Simulation summary

LiBaAl3N4 in P-1 | an estimate of Ce³⁺'s light (r²SCAN+U ΔSCF and a learned potential's force constants) | estimated Ce³⁺ Stokes shift: 0.13 eV | estimated PL linewidth of each Ce(III) doublet component at T = 300 K: 145 meV
orthorhombic Ba2Br2Te in Pnma | an estimate of Ce³⁺'s light (r²SCAN+U ΔSCF and a learned potential's force constants) | estimated Ce³⁺ Stokes shift: 0.09 eV | estimated PL linewidth of each Ce(III) doublet component at T = 300 K: 114 meV